Calculated properties

Q: What does DFT (LDA) give for NaSrBiF₆ (space group P3)?
A: The V/N is 12.9 Å³ per atom.

Task: estimate the DFT-r2SCAN result for Pb6Sn(CO3)7 (space group P63).
Answer: V/N 13.5 Å³ per atom

Q: What does DFT-PBEsol give for antifluorite Na₂Se?
A: The V/N is 26.0 Å³ per atom.
As measured, it has a volume of 26.31 Å³/atom (diffraction).

Q: What does DFT-r2SCAN give for BiTaO₃Te (space group P2₁/m)?
A: The V/N is 20.6 Å³ per atom.